When Rb2SiF6 (Fm-3m, Z = 4, 298 K, X-ray powder diffraction) is measured, the volume of the unit cell is 603.8 Å³, or 16.77 Å³ per atom.
Researchers measured PtP2 (pyrite type, Pa-3, 12 atoms per cell) and found that its volume of the unit cell is 184.9 Å³, or 15.41 Å³ per atom.
When Tb4Sb3 (I-43d, Z = 4, diffraction) is measured, the volume of the unit cell is 768.3 Å³, or 27.44 Å³ per atom.
When InVO4 (Cmcm, 24 atoms per cell, powder X-ray diffraction) is measured, the volume of the unit cell is 323.5 Å³, or 13.48 Å³ per atom.